FeSi in P6/mmm, on the lattice of FeGe | DFT (r2SCAN) (remark: without LO-TO splitting) | highest phonon wavenumber at q = 0 (without LO–TO splitting) 343 cm^-1; vs measured: unstrained FeSi (cubic B20, P213): highest zone-centre phonon 454 cm⁻¹ (single crystal, 4 K, far-infrared reflectivity)
intermetallic ZrIn3 in I4/mmm, tetragonal | DFT (r2SCAN) (remark: without LO-TO splitting) | highest phonon wavenumber at q = 0 (without LO–TO splitting) 185 cm^-1
Li2MgThTe4 (lithium magnesium thorium telluride) in P2/m, monoclinic | DFT (r2SCAN) (remark: without LO-TO splitting) | highest phonon wavenumber at q = 0 (without LO–TO splitting) 242 cm^-1
zinc-blende BP in F-43m, -3.6% uniaxial strain along [001] | DFT (r2SCAN) (remark: without LO-TO splitting) | highest phonon wavenumber at q = 0 (without LO–TO splitting) 839 cm^-1; vs measured: unstrained BP (zinc blende, F-43m): highest zone-centre phonon 794 cm⁻¹ (300 K, Raman scattering)
Bi2OS2 in Ibam, orthorhombic | r2SCAN+rVV10 (remark: has imaginary modes; without LO-TO splitting) | highest phonon wavenumber at q = 0 (without LO–TO splitting) 451 cm^-1
anti-CdI2-type Ti2O in P-3m1 | DFT (r2SCAN) (remark: without LO-TO splitting) | highest phonon wavenumber at q = 0 (without LO–TO splitting) 498 cm^-1
ordered Mg0.5Cd0.5Se in Pmc21, orthorhombic | r2SCAN+rVV10 (remark: without LO-TO splitting) | highest phonon wavenumber at q = 0 (without LO–TO splitting) 292 cm^-1
ZnIn2S2Se2 in P1, triclinic, pressure: 2 GPa | hybrid DFT (HSE06) (remark: without LO-TO splitting) | highest phonon wavenumber at q = 0 (without LO–TO splitting) 329 cm^-1
Ga2ThBr6 (gallium thorium bromide) in Pnnm, orthorhombic | r2SCAN+rVV10 (remark: has imaginary modes; without LO-TO splitting) | highest phonon wavenumber at q = 0 (without LO–TO splitting) 190 cm^-1
Sn5SSe2Te2 in R3m, rhombohedral | DFT (r2SCAN) (remark: without LO-TO splitting) | highest phonon wavenumber at q = 0 (without LO–TO splitting) 197 cm^-1
Tl2Ga2Se3Te in R3m, rhombohedral | BEEF-vdW (remark: without LO-TO splitting) | highest phonon wavenumber at q = 0 (without LO–TO splitting) 263 cm^-1
W3S8O in Cmmm, orthorhombic | DFT (PBEsol) (remark: without LO-TO splitting) | highest phonon wavenumber at q = 0 (without LO–TO splitting) 526 cm^-1
BiFePtO6 in P-31c | r2SCAN+U (remark: without LO-TO splitting) | highest phonon wavenumber at q = 0 (without LO–TO splitting) 599 cm^-1
intermetallic ZrNi6Al in P4/mmm, tetragonal, pressure: 16 GPa | hybrid DFT (HSE06) (remark: without LO-TO splitting) | highest phonon wavenumber at q = 0 (without LO–TO splitting) 371 cm^-1
NaCaP3O9 in P-1 | DFT (r2SCAN) (remark: without LO-TO splitting) | highest phonon wavenumber at q = 0 (without LO–TO splitting) 1291 cm^-1
BaSrAs2O6 in Cm, monoclinic | MACE-MPA-0 (machine-learned potential) (remark: without LO-TO splitting) | highest phonon wavenumber at q = 0 (without LO–TO splitting) 739 cm^-1
CuAuAl2Se4 (copper gold aluminum selenide) in I-42m, tetragonal | DFT (r2SCAN) (remark: without LO-TO splitting) | highest phonon wavenumber at q = 0 (without LO–TO splitting) 377 cm^-1
BiGaV2O8 (bismuth gallium vanadium oxide) in P-3m1, trigonal | DFT (r2SCAN) (remark: has imaginary modes; without LO-TO splitting) | highest phonon wavenumber at q = 0 (without LO–TO splitting) 971 cm^-1
Ba5Se4Te in Immm | DFT (PBEsol) (remark: without LO-TO splitting) | highest phonon wavenumber at q = 0 (without LO–TO splitting) 147 cm^-1
Bi2OSe2 in Cmc21, orthorhombic | DFT (r2SCAN) (remark: without LO-TO splitting) | highest phonon wavenumber at q = 0 (without LO–TO splitting) 474 cm^-1
Ta5B6 (tantalum boride) in Cmmm, orthorhombic | DFT (r2SCAN) (remark: without LO-TO splitting) | highest phonon wavenumber at q = 0 (without LO–TO splitting) 780 cm^-1
B11 TiAg, shear strain of +2.4% between the [100] and [001] directions | MACE-MPA-0 (machine-learned potential) (remark: without LO-TO splitting) | highest phonon wavenumber at q = 0 (without LO–TO splitting) 282 cm^-1
LuTiNO2 in I212121 | r2SCAN+D3(BJ) (remark: without LO-TO splitting) | highest phonon wavenumber at q = 0 (without LO–TO splitting) 893 cm^-1
chalcopyrite ZnSiN2 | SOGGA (remark: without LO-TO splitting) | highest phonon wavenumber at q = 0 (without LO–TO splitting) 890 cm^-1